Q: What does r2SCAN give for GaAlBP3 [P3m1] (at 16 GPa)?
A: The a-axis length is 3.478 angstrom, the unit-cell parameter c is 8.830 angstrom, the theoretical density is 3.598 g/cc, the mean distance to the closest neighbouring atom is 2.093 angstrom, the d_min(P–first shell) is 1.921 angstrom and the distance from phosphorus to the furthest atom in its first coordination sphere is 2.250 angstrom.

Q: What does r2SCAN with HSE06 band edges give for O-site N (N(O)) in Ni2Sc2O7 [Fd-3m] (48f site at (0.34, 0.12, 0.12))?
A: The trap depth Ec − Et (2+/3+) is 1.37 eV and the trap level Et − Ev (-/0) is 1.92 eV.

Task: estimate the r2SCAN result for Ag2CaCl4 [C2/m].
Answer: average distance from the Cl site to the atoms in its nearest-neighbour shell 2.687 angstrom

Q: What does HSE06 give for neutral interstitial Au (Au(i)) in Fr4AuCl3 [Cmmm] (supercell size: 32 atoms, reference: pure elements)?
A: The energy of formation is 1.39 eV.

Q: What does r2SCAN give for the CaBiAlTiO6 (01-15) surface [R3]?
A: The E_surf is 1.26 J m-2.

Task: estimate the rVV10 result for Te2As2S [R-3m].
Answer: theoretical minimum vertical band gap 0.418 eV

Task: estimate the r2SCAN result for Cs2LiAsO4 [Cmc2_1] (300 K).
Answer: κL ∥ a (within one 100 nm grain) 1.2 W m⁻¹ K⁻¹, lattice thermal conductivity along the b axis within a single 100 nm grain 0.56 W m⁻¹ K⁻¹ and lattice thermal conductivity κL of an individual 100 nm crystallite along the c axis 0.81 W m⁻¹ K⁻¹

Task: estimate the r2SCANh result for MgHg2Zn3Te6 [P3m1].
Answer: theoretical energy band gap 1.26 eV

Measurements on LaTe (Fm-3m) find a bulk modulus of 55 GPa.
Task: estimate the revTPSS result for rock-salt LaTe [Fm-3m].
Answer: bulk elastic modulus 59 GPa

Task: estimate the r2SCAN result for SrIr4In8 [I4/mmm].
Answer: interband part of Im ε(ω) at a photon energy of 3 eV 9.5 and interband part of Im ε(ω) at a photon energy of 5 eV 11

Task: estimate the B3LYP result for a neutral missing N atom (v(N)) (site 3 of 8) in In2GaAl5N8 [Cm] (32 atoms per supercell).
Answer: theoretical energy gap between occupied and unoccupied states 0.000 eV

Task: estimate the HSE06 with spin-orbit coupling result for Pd3Si2S6 [R-3m].
Answer: difference between the direct and fundamental band gaps (HSE06+SOC) 0.00 eV and HSE06 energy gap without minus with spin-orbit interaction 0.00 eV

Q: What does SevenNet-0 (machine-learned potential) give for Rb2MgH4 [I4/mmm]?
A: The formation energy per atom is -0.28 eV/atom.

Q: What does PET-MAD-S 1.6 (machine-learned potential) give for SrCuIn2Ge [I4mm] (in the unit cell of SrAuIn2Ge)?
A: The frequency of the lowest Γ-point optical mode (negative values denote imaginary frequencies) is 75.01 cm⁻¹.

Task: estimate the PET-OMAD-S (machine-learned potential) result for InGa6As5Sb2 [Imm2] (-2% biaxial strain in the (001) plane).
Answer: E(ε) − E(0) 5.431 meV/atom and avg. in-plane stress (+ = tension) -1.785 GPa

Q: What does HSE06 give for Ba2Mg6Si3 [P-62m] (remark: doubtful: it includes the strain energy of another functional's geometry)?
A: The formation energy per atom is -0.26 eV/atom.

Task: estimate the r2SCAN result for Hf4InC2S [P-6m2].
Answer: electric field gradient Vzz at S 3.52 ×10²¹ V/m², EFG asymmetry parameter η at the S site 0.00, abs(CQ) for S 5.91 MHz and highest nuclear quadrupole resonance frequency of sulfur 2.96 MHz

Task: estimate the r2SCAN with spin–orbit coupling result for V3NiRu4 [I4/mmm].
Answer: Ni orbital moment for magnetization along the c axis 0.051 Bohr magnetons, Ru orbital moment for magnetization along the c axis 0.004 Bohr magnetons, mL(Ni) with spins along the a direction 0.051 Bohr magnetons and mL(Ru) with spins along the a direction 0.005 Bohr magnetons

Task: estimate the r2SCAN+U result for BaYCuCoO5 [P4/nmm].
Answer: largest on-site spin moment (sphere-integrated) 2.71 Bohr magnetons

Q: What does r2SCAN+U give for FeV4O12 [P1]?
A: The electron DOS effective mass is 18 m₀, the effective DOS Nc (T = 300 K) is 2e+21 per cm³, the CB1–CB2 separation within the CBM spin channel is 1.16 eV, the effective mass of holes is 6.3 m₀, the DOS effective mass m*_DOS (holes) is 7.1 m₀ and the effective density of states in the valence band at 300 K is 4.8e+20 per cm³.

Q: What does r2SCAN+U give for Tl2InNpI6 [R3]?
A: The energy above the convex hull is 23 meV/atom and the theoretical density is 5.24 g/cc.

Task: estimate the r2SCAN result for PbO2 [Pnma].
Answer: reflectivity at 450 nm 23 %, reflectivity at 550 nm 22 %, reflectivity at 633 nm 22 % and reflectivity at 650 nm 23 %

Task: estimate the r2SCAN result for BaNi2Sn [R-3m].
Answer: electric field gradient Vzz at Ba -16.2 ×10²¹ V/m², EFG asymmetry parameter η at the Ba site 0.00, abs(CQ) for Ba 92.7 MHz, highest nuclear quadrupole resonance frequency of barium 46.3 MHz, electric field gradient Vzz at Ni 3.70 ×10²¹ V/m² and EFG asymmetry parameter η at the Ni site 0.00

Task: estimate the BLYP result for NbFeSb [F-43m].
Answer: spin magnetic moment of Nb 0.00 Bohr magnetons and spin magnetic moment of Fe 0.00 Bohr magnetons